Ba4ZnTiOs2O12 [#123]; r2SCAN; density 7.86 g/cm³; cohesive energy 5.68 eV/atom; states at Fermi level 0.081 per eV per atom
lithium fluoride LiF [#225]; LDA; volume 7.7 Å³/atom; vs measured: volume = 8.17 Å³/atom (diffraction)
magnesium indium chloride MgInCl3 [#148]; vdW-DF3-opt2; volume 27.3 Å³/atom
strontium indium arsenide Sr3InAs3 [#62]; r2SCAN; calculated least direct gap 0.89 eV
kaolinite (Al2Si2O5(OH)4); r²SCAN+rVV10; formation energy -2.46 eV/atom; vs measured: formation enthalpy = -964.7 kcal/mol (kaolinite, 298 K, solution calorimetry)
NaHSe [#160]; r²SCAN+rVV10; volume 18.9 Å³/atom
Hf2TiCN2 [P-3m1]; PET-OMat-S (machine-learned potential); volume 11.3 Å³/atom
eta-MgZn2; LDA; net magnetic moment 0.00 μB/atom